Computed values

Formula, Symmetry, experiment, Theory, Result
Mn₃B₄, Immm, volume = 8.24 Å³/atom (diffraction), RPBE, average volume per atom 8.2 Å^3/atom
Zr₈Te₂S, C2/m, -, r2SCAN, D(EF) 0.62 per eV per atom
Ag₂CaTeS₄, Imma, -, r2SCAN, calculated band gap Eg 0.00 eV
Cr2IrAl2B2, Cmmm, -, r2SCAN, lightness (L*) 74; colour parameter a* 1; color parameter b* -3; CIELAB chroma C* 3